Computed values

crystal & space group & system & expt. & method & remark & result \\
\hline
monoclinic Tl$_{3}$InZr$_{2}$O$_{10}$(013) slab & P2$_{1}$/m & against: water & - & r2SCAN meta-GGA & about 0.4 eV less on a face of like energy & surface IE (semilocal DFT) 7.11 eV; surface χ (semilocal DFT) 6.02 eV \\
tetragonal Cs$_{2}$PaOCl$_{5}$ & I4mm & - & - & r²SCAN+rVV10 & - & formation energy relative to the convex hull 11 meV atom⁻¹; cohesive energy E$_{c}$ 4.54 eV per atom; volumetric mass density 4.07 g/cm³; E$_{form}$ (SOC) -2.564 eV per atom \\
trigonal IrCu$_{2}$Al$_{3}$ & P-3m1 & - & - & PET-MAD-S 1.6 (machine-learned potential) & - & V/N 13.1 Å³/atom \\
tetragonal Y$_{2}$MnFeSi$_{2}$ & P-4m2 & - & - & r2SCAN meta-GGA & - & incompressibility 87 GPa \\
Ti6Ge5 & Ibam & (010) surface, ending in Ge over Ti & - & r2SCAN meta-GGA & - & E$_{vac}$ − E$_{F}$ 4.77 eV \\
monoclinic TlMgSbS$_{3}$ & P2$_{1}$/m & - & - & r²SCAN+rVV10 & - & formation enthalpy -0.75 eV per atom \\
CdCl2-type NiI$_{2}$ & - & - & NiI2 (P-3m1): band gap = 2.3 eV (film, 1 layer, scanning tunnelling spectroscopy) & r²SCAN+D4 & - & computed min. direct gap 1.37 eV \\
Sr3LaBi3 & C2 & - & - & r²SCAN+rVV10 & - & κ$_{L}$ along the highest-κ direction at 300 K (r2SCAN, BTE) 1.27 W m⁻¹ K⁻¹ \\
CoRuGaGe & F-43m & - & - & r2SCAN meta-GGA & - & magnetic moment per atom 0.00 μB/atom \\
monoclinic Hg$_{5}$Re$_{2}$O$_{10}$ & P2$_{1}$/c & - & - & r²SCAN+rVV10 shifted to the HSE06 gap & - & index of refraction at 38° to the a-axis for a wavelength of 589 nm 2.26; RI at 589 nm (46° from the c axis) 2.41; RI at 589 nm (along b) 2.59 \\
monoclinic Tl$_{2}$CaPbBr$_{6}$ & P2$_{1}$/c & - & - & r²SCAN+rVV10 & - & formation enthalpy -1.38 eV per atom \\
trigonal Ge$_{3}$Cl$_{2}$Br$_{4}$ & P-3m1 & ε$_{biax}$ = +1.2% in the (0001) plane & - & rev-vdW-DF2 & - & effective mass of electrons 0.44 m_0 \\
LaAgOTe & P4/nmm & - & - & r2SCAN meta-GGA & - & κ$_{L}$ along the highest-κ direction at 300 K (r2SCAN, BTE) 1.72 W m⁻¹ K⁻¹ \\
Ba2NbWO6 & Fm-3m & neutral Ba vacancy, Ba-rich & - & r²SCAN+U & - & total magnetic moment change ΔM 0.0 μB \\
monoclinic LiCaAcSe$_{3}$ & P2$_{1}$/m & - & - & r²SCAN+rVV10 & - & formation energy relative to the convex hull 41 meV atom⁻¹; cohesive energy E$_{c}$ 4.72 eV per atom; volumetric mass density 5.30 g/cm³; E$_{form}$ (SOC) -2.083 eV per atom \\
orthorhombic K$_{2}$CuAgHf$_{2}$Se$_{6}$ & Amm2 & constrained to the K$_{2}$CuAgHf$_{2}$S$_{6}$ lattice & - & r2SCAN meta-GGA & - & median of the energy distribution of optical transitions 4.404 eV \\
monoclinic ordered CuBSe$_{0.5}$S$_{1.5}$ & C2 & - & - & r2SCAN meta-GGA & - & static relative permittivity 9.3 \\
Ir2VAl & Fm-3m & on the lattice of Mn2VAl & - & r2SCAN meta-GGA & - & magnetic moment per atom 0.50 μB/atom \\
tetragonal Nb$_{2}$Ni$_{2}$In & P4/mbm & - & - & r2SCAN meta-GGA & - & principal EFG component V$_{zz}$ at the Nb site 9.39 ×10²¹ V/m²; electric field gradient asymmetry η at the niobium nucleus 0.15; magnitude of C$_{Q}$(Nb) 72.7 MHz; highest zero-field quadrupole resonance frequency of the Nb nuclei 12.1 MHz; principal EFG component V$_{zz}$ at the Ni site -3.07 ×10²¹ V/m²; electric field gradient asymmetry η at the nickel nucleus 0.11 \\
rhombohedral La$_{2}$NiSn & R3m & - & - & PET-OMat-S (machine-learned potential) & - & G$_{VRH}$ 19.94 GPa; Young's modulus (Voigt–Reuss–Hill average) 46.77 GPa; C11 77.14 GPa; C12 27.07 GPa; C13 8.89 GPa; C33 20.83 GPa \\
Ba3ZnN2O & P4/mmm & - & - & DFT-LDA & - & V/N 20.7 Å³/atom \\
Ba2UPuS6 & P21/c & - & - & r²SCAN+rVV10 & - & magnetic moment per atom 0.60 μB/atom \\
rhombohedral SrLaAsSe & R3m & at T = 300 K & - & r²SCAN+rVV10 & - & 50% quantile of the κ$_{L}$-weighted phonon frequency distribution for a 100 nm grain size 77 1/cm; 90% quantile of the κ$_{L}$-weighted phonon frequency distribution for a 100 nm grain size 119 1/cm \\
triclinic Rb$_{2}$Mg(H$_{2}$P$_{2}$O$_{7}$)$_{2}$·2H$_{2}$O & P-1 & electrons as charge carriers & - & r²SCAN + SOC & - & peak relaxation-time-normalized power factor at 300 K 3.0 ×10¹⁰ W/(m K² s); peak relaxation-time-normalized power factor at 600 K 8.4 ×10¹⁰ W/(m K² s); peak relaxation-time-normalized power factor at 900 K 15 ×10¹⁰ W/(m K² s) \\